| Element | First ionization energy (eV) |
|---|---|
| Ra | 5.28 |
| Ru | 7.36 |
| Ho | 6.02 |
| Eu | 5.67 |
| Ca | 6.11 |
| Co | 7.88 |
| Tb | 5.86 |
| Ac | 5.38 |
| Cm | 5.99 |
| Y | 6.22 |